Simulation summary

crystal & symmetry & experimental value & method & result \\
\hline
gamma-Ge3N4 & - & - & Boltzmann equation in r²SCAN & relative coherence contribution to the lattice thermal conductivity at room temperature (BTE, r2SCAN) 1.66 %; κ_L anisotropy (max/min) at room temperature from the r²SCAN phonon BTE 1.00; κ_lat along the lowest-conductivity axis (T = 300 K, r²SCAN) 51.8 W/m-K; average frequency-normalised phonon linewidth at room temperature (Boltzmann transport, r2SCAN) 0.74 %; r2SCAN BTE lattice thermal conductivity at room temperature, averaged over x, y and z 51.81 W/m-K \\
hexagonal CdS & - & thermal conductivity 0.2 W/(cm K), or 20 W/(m K) (300 K) & Boltzmann equation in r²SCAN+rVV10 & relative coherence contribution to the lattice thermal conductivity at room temperature (BTE, r2SCAN) 0.43 %; κ_L anisotropy (max/min) at room temperature from the r²SCAN phonon BTE 1.08; smallest principal value of the lattice thermal conductivity tensor at room temperature from the Boltzmann transport equation with r²SCAN 10.03 W/m-K; average frequency-normalised phonon linewidth at room temperature (Boltzmann transport, r2SCAN) 0.89 %; r2SCAN BTE lattice thermal conductivity at room temperature, averaged over x, y and z 10.29 W/m-K \\
2H epsilon-GaSe & - & thermal conductivity 2 W/(m K) (single crystal, along c, 300 K, read from curves of Guseinov & Rasulov 1966) & Boltzmann equation in r²SCAN+rVV10 & relative coherence contribution to the lattice thermal conductivity at room temperature (BTE, r2SCAN) 0.24 %; κ_L anisotropy (max/min) at room temperature from the r²SCAN phonon BTE 15.22; lattice thermal conductivity along the least conductive direction at room temperature (dispersion-corrected r2SCAN) 1.69 W/m-K; average frequency-normalised phonon broadening at room temperature from r2SCAN including dispersion interactions 0.7 %; r2SCAN BTE lattice thermal conductivity at room temperature, averaged over x, y and z 17.69 W/m-K \\
Bi6MoO12 & R-3 & - & Boltzmann equation in r²SCAN & relative coherence contribution to the lattice thermal conductivity at room temperature (BTE, r2SCAN) 44.38 %; κ_L anisotropy (max/min) at room temperature from the r²SCAN phonon BTE 1.43; smallest principal value of the lattice thermal conductivity tensor at room temperature from the Boltzmann transport equation with r²SCAN 1.08 W/m-K; average frequency-normalised phonon linewidth at room temperature (Boltzmann transport, r2SCAN) 7.83 %; r2SCAN BTE lattice thermal conductivity at room temperature, averaged over x, y and z 1.24 W/m-K \\
AgHg2InTe4 (silver mercury indium telluride) & I-42m, No. 121 & - & Boltzmann equation in r²SCAN+rVV10 & relative coherence contribution to the lattice thermal conductivity at room temperature (BTE, r2SCAN) 11.85 %; average frequency-normalised phonon linewidth at room temperature (Boltzmann transport, r2SCAN) 5.67 % \\
Cu2In2Se3S & C2, No. 5 & - & Boltzmann equation in r²SCAN & relative coherence contribution to the lattice thermal conductivity at room temperature (BTE, r2SCAN) 1.67 %; κ_L anisotropy (max/min) at room temperature from the r²SCAN phonon BTE 1.12; smallest principal value of the lattice thermal conductivity tensor at room temperature from the Boltzmann transport equation with r²SCAN 6.01 W/m-K; average frequency-normalised phonon linewidth at room temperature (Boltzmann transport, r2SCAN) 3.15 %; r2SCAN BTE lattice thermal conductivity at room temperature, averaged over x, y and z 6.35 W/m-K \\
GaGeO3 & P-31m, No. 162 & - & Boltzmann equation in r²SCAN & relative coherence contribution to the lattice thermal conductivity at room temperature (BTE, r2SCAN) 1.58 %; κ_L anisotropy (max/min) at room temperature from the r²SCAN phonon BTE 1.49; smallest principal value of the lattice thermal conductivity tensor at room temperature from the Boltzmann transport equation with r²SCAN 20.09 W/m-K; average frequency-normalised phonon linewidth at room temperature (Boltzmann transport, r2SCAN) 1.28 %; lattice thermal conductivity (κ_xx + κ_yy + κ_zz)/3 at room temperature in r2SCAN 26.7 W/m-K \\
LiSiBO4 & I-4, No. 82 & - & Boltzmann equation in r²SCAN & relative coherence contribution to the lattice thermal conductivity at room temperature (BTE, r2SCAN) 0.78 %; κ_L anisotropy (max/min) at room temperature from the r²SCAN phonon BTE 1.05; smallest principal value of the lattice thermal conductivity tensor at room temperature from the Boltzmann transport equation with r²SCAN 27.01 W/m-K; average frequency-normalised phonon linewidth at room temperature (Boltzmann transport, r2SCAN) 0.83 %; lattice thermal conductivity (κ_xx + κ_yy + κ_zz)/3 at room temperature in r2SCAN 27.96 W/m-K \\
Rb6MgCl8 & Fm-3m & - & Boltzmann equation in r²SCAN & relative coherence contribution to the lattice thermal conductivity at room temperature (BTE, r2SCAN) 17.88 %; κ_L anisotropy (max/min) at room temperature from the r²SCAN phonon BTE 1.00; smallest principal value of the lattice thermal conductivity tensor at room temperature from the Boltzmann transport equation with r²SCAN 0.90 W/m-K; average frequency-normalised phonon linewidth at room temperature (Boltzmann transport, r2SCAN) 7.15 %; lattice thermal conductivity (κ_xx + κ_yy + κ_zz)/3 at room temperature in r2SCAN 0.90 W/m-K \\
wurtzite-derived BeSiN2 & - & - & Boltzmann equation in r²SCAN & relative coherence contribution to the lattice thermal conductivity at room temperature (BTE, r2SCAN) 0.18 %; κ_L anisotropy (max/min) at room temperature from the r²SCAN phonon BTE 1.06; smallest principal value of the lattice thermal conductivity tensor at room temperature from the Boltzmann transport equation with r²SCAN 144.57 W/m-K; average frequency-normalised phonon linewidth at room temperature (Boltzmann transport, r2SCAN) 0.16 %; lattice thermal conductivity (κ_xx + κ_yy + κ_zz)/3 at room temperature in r2SCAN 149.2 W/m-K \\
Li7NbO6 (lithium niobium oxide) & R3, No. 146 & - & Boltzmann equation in r²SCAN & relative coherence contribution to the lattice thermal conductivity at room temperature (BTE, r2SCAN) 20.75 %; κ_L anisotropy (max/min) at room temperature from the r²SCAN phonon BTE 1.38; smallest principal value of the lattice thermal conductivity tensor at room temperature from the Boltzmann transport equation with r²SCAN 3.38 W/m-K; mean relative phonon linewidth at room temperature (r2SCAN) 4.7 %; lattice thermal conductivity (κ_xx + κ_yy + κ_zz)/3 at room temperature in r2SCAN 3.8 W/m-K \\
BaMgSbF & P4/nmm, No. 129 & - & Boltzmann equation in r²SCAN & relative coherence contribution to the lattice thermal conductivity at room temperature (BTE, r2SCAN) 2.68 %; κ_L anisotropy (max/min) at room temperature from the r²SCAN phonon BTE 1.73; smallest principal value of the lattice thermal conductivity tensor at room temperature from the Boltzmann transport equation with r²SCAN 2.49 W/m-K; average frequency-normalised phonon linewidth at room temperature (Boltzmann transport, r2SCAN) 1.92 %; lattice thermal conductivity (κ_xx + κ_yy + κ_zz)/3 at room temperature in r2SCAN 3.7 W/m-K \\
Cd2SnSiAs4 & I-4, No. 82 & - & Boltzmann equation in r²SCAN+rVV10 & relative coherence contribution to the lattice thermal conductivity at room temperature (BTE, r2SCAN) 1.24 %; κ_L anisotropy (max/min) at room temperature from the r²SCAN phonon BTE 1.09; smallest principal value of the lattice thermal conductivity tensor at room temperature from the Boltzmann transport equation with r²SCAN 5.64 W/m-K; average frequency-normalised phonon linewidth at room temperature (Boltzmann transport, r2SCAN) 1.27 %; r2SCAN BTE lattice thermal conductivity at room temperature, averaged over x, y and z 5.96 W/m-K; direction-averaged lattice thermal conductivity κ_L for 20 nm grains at room temperature from dispersion-corrected r2SCAN 1.39 W/m-K \\
Ra2ZrSi2O8 & C2/m, No. 12 & - & Boltzmann equation in r²SCAN & relative coherence contribution to the lattice thermal conductivity at room temperature (BTE, r2SCAN) 8.53 %; κ_L anisotropy (max/min) at room temperature from the r²SCAN phonon BTE 1.92; smallest principal value of the lattice thermal conductivity tensor at room temperature from the Boltzmann transport equation with r²SCAN 1.80 W/m-K; average frequency-normalised phonon linewidth at room temperature (Boltzmann transport, r2SCAN) 2.96 %; lattice thermal conductivity (κ_xx + κ_yy + κ_zz)/3 at room temperature in r2SCAN 2.5 W/m-K \\
Cu2GaAlS4 (copper gallium aluminum sulfide) & I-4, No. 82 & - & Boltzmann equation in r²SCAN+rVV10 & relative coherence contribution to the lattice thermal conductivity at room temperature (BTE, r2SCAN) 1.28 %; κ_L anisotropy (max/min) at room temperature from the r²SCAN phonon BTE 1.04; smallest principal value of the lattice thermal conductivity tensor at room temperature from the Boltzmann transport equation with r²SCAN 8.86 W/m-K; average frequency-normalised phonon linewidth at room temperature (Boltzmann transport, r2SCAN) 2.61 %; r2SCAN BTE lattice thermal conductivity at room temperature, averaged over x, y and z 9.11 W/m-K \\
MgCd7Te16 & P-1 & - & Boltzmann equation in r²SCAN+rVV10 & relative coherence contribution to the lattice thermal conductivity at room temperature (BTE, r2SCAN) 27.69 %; κ_L anisotropy (max/min) at room temperature from the r²SCAN phonon BTE 1.04; smallest principal value of the lattice thermal conductivity tensor at room temperature from the Boltzmann transport equation with r²SCAN 0.74 W/m-K; average frequency-normalised phonon linewidth at room temperature (Boltzmann transport, r2SCAN) 5.88 %; r2SCAN BTE lattice thermal conductivity at room temperature, averaged over x, y and z 0.75 W/m-K \\
AgIn3Sb2Te2 & P-4m2, No. 115 & - & Boltzmann equation in r²SCAN+rVV10 & relative coherence contribution to the lattice thermal conductivity at room temperature (BTE, r2SCAN) 2.98 %; average frequency-normalised phonon linewidth at room temperature (Boltzmann transport, r2SCAN) 2.71 % \\
Mg2In2Se5 (magnesium indium selenide) & P-3m1, No. 164 & - & Boltzmann equation in r²SCAN+rVV10 & relative coherence contribution to the lattice thermal conductivity at room temperature (BTE, r2SCAN) 3.58 %; average frequency-normalised phonon broadening at room temperature from r2SCAN including dispersion interactions 3.5 % \\
Ba4In6O13 (barium indium oxide) & Iba2, No. 45 & - & Boltzmann equation in r²SCAN & relative coherence contribution to the lattice thermal conductivity at room temperature (BTE, r2SCAN) 38.22 %; average frequency-normalised phonon linewidth at room temperature (Boltzmann transport, r2SCAN) 4.25 %; r2SCAN BTE lattice thermal conductivity at room temperature, averaged over x, y and z 1.62 W/m-K \\
SrMgCl4 (strontium magnesium chloride) & I41/a, No. 88 & - & Boltzmann equation in r²SCAN+rVV10 & relative coherence contribution to the lattice thermal conductivity at room temperature (BTE, r2SCAN) 22.00 %; maximum-to-minimum directional phonon thermal conductivity ratio at room temperature from vdW-corrected r²SCAN 1.13; lattice thermal conductivity along the least conductive direction at room temperature (dispersion-corrected r2SCAN) 1.14 W/m-K; average frequency-normalised phonon broadening at room temperature from r2SCAN including dispersion interactions 4.3 %; r2SCAN BTE lattice thermal conductivity at room temperature, averaged over x, y and z 1.23 W/m-K \\
Zn3MnS4 (zinc manganese sulfide) & P3m1, No. 156 & - & Boltzmann equation in r²SCAN+rVV10 & relative coherence contribution to the lattice thermal conductivity at room temperature (BTE, r2SCAN) 0.63 %; average frequency-normalised phonon linewidth at room temperature (Boltzmann transport, r2SCAN) 1.56 % \\